Simulation summary

compound & symmetry & system & lab value & functional & volume [Å³ per atom] \\
\hline
Pd$_{3}$ZnIn$_{2}$ & P$\bar{3}$m1, trigonal & - & - & DFT-r2SCAN & 16 \\
ZnSiN2 & P3m1 & +2% biaxial strain in the (0001) plane & - & PBE+D3(BJ) & 11 \\
Mo & Im-3m & - & volume = 15.57 Å³/atom (diffraction) & WC & 16 \\
AsOCl$_{3}$ & Pnma, orthorhombic & - & - & r2SCAN+D4 & 26 \\
TmPdPtSn & F$\bar{4}$3m, cubic & - & - & DFT-PBE & 19 \\
Cu2MgSiTe4 & I-42m & - & - & r2SCAN+rVV10 & 27 \\
NaSnP & P6$_{3}$mc, hexagonal & - & - & vdW-DF3-opt2 & 25 \\
LiAuC2 & P-6m2 & - & - & DFT-r2SCAN & 16 \\
Sc2B & R-3m & - & - & DFT (LDA) & 16 \\
rock-salt CsCl & Fm-3m & - & volume = 43.24 Å³/atom (diffraction) & DFT-PBE & 44 \\
InBN$_{2}$ & P$\bar{4}$m2, tetragonal & - & - & PET-OMAD-S (machine-learned potential) & 10 \\
rock-salt LaTe & Fm$\bar{3}$m, cubic & - & volume = 33.32 Å³/atom (diffraction) & MACE-MPA-0 (machine-learned potential) & 34 \\
Sc2Be3P4 & P63mc & - & - & DFT-r2SCAN & 16 \\
NbAsSeS & R$\bar{3}$m, rhombohedral & - & - & DFT-r2SCAN & 23 \\
NbCoGe & Pnma, orthorhombic & - & - & DFT-r2SCAN & 14 \\
ThRu3B2 & P6/mmm & - & volume = 13.54 Å³/atom (diffraction) & DFT-r2SCAN & 14 \\